DFT results

[DFT-r2SCAN] tetragonal As2 Co1 Fe1 La1 in I-4m2: net magnetic moment μ = 0.0 Bohr magnetons per atom
[MACE-MPA-0 (machine-learned potential)] Ag4In in R-3m: incompressibility = 67 GPa
[GFN1-xTB (tight binding)] orthorhombic Nb8 Tl1 in Fmmm (remark: doubtful: it relaxed to a cell whose proportions differ from the given one's by over 8%): lowest optical phonon frequency at Γ (imaginary shown as negative) = -37.37 1/cm
[r2SCAN+rVV10] trigonal Ag1 Br6 Cs1 Sn1 in P312, tin-119 Mössbauer spectra: Sn isomer shift relative to CaSnO₃ or SnO₂ = 1.07 mm/s, Sn quadrupole splitting = 0.02 mm/s, principal EFG component Vzz at the Sn site = -0.29 ×10²¹ V/m², electric field gradient asymmetry η at the tin nucleus = 0.00
[r2SCAN with HSE06 band edges] monoclinic barium orthotitanate (Ba₂TiO₄) in P2₁/c, C_{O} center, 4e site (0.14, 0.68, 0.64) (remark: further charges may be stable): (-2/-1) double acceptor level above the valence band = 4.03 eV, (-2/-1) double acceptor level below the conduction band = 1.70 eV
[DFT-r2SCAN] monoclinic tantalum dioxide (TaO₂) in P2₁/c: first-order pressure coefficient of the electronic gap = -5.4 meV/GPa, calculated slope of Eg versus the natural logarithm of volume = 1.36 eV, calculated derivative of the smallest direct gap with respect to ln V = 2.23 eV, bulk modulus −V(∂P/∂V) = 251 GPa
[DFT (LDA)] YNi2 in P6/mmm: shear modulus of elasticity = 39 GPa, Young's modulus = 107 GPa
[AK13] tetragonal Bi1 F1 Na2 Sr1 in P4/mmm: harmonic mean of the directional hole effective masses = 0.340 mₑ
[r2SCAN + spin-orbit coupling] cubic Al1 Fe2 Ni1 in F-43m: spin magnetization = 1.27 T [measured: saturation moment per atom = 1.115 μB (inverse Heusler, Hg2CuTi type, SQUID magnetometry)]
[r2SCAN+U] Ca2Cr2O5 in Ima2, at 600 K: lattice thermal conductivity = 2.2 W/m·K, κL (isotopically pure) = 2.2 W/m·K, lattice thermal conductivity at a grain size of 100 nm = 2.1 W/m·K, lattice thermal diffusivity αL = 0.71 mm²/s, volumetric heat capacity at constant volume = 3.16 MJ/(m³ K), anharmonic linewidth/frequency (heat-capacity-weighted, %) = 7.3
[r2SCAN+rVV10] rhombohedral Dy3 S8 Tl4 Y1 in R-3m: effective mass of electrons = 1.00 mₑ
[r2SCAN shifted to the HSE06 gap + spin-orbit coupling] trigonal Cl6 Mg2 Pb1 in P-31m: n(E ⊥ c) at 589 nm = 1.92, refractive index nc at 589 nm = 1.93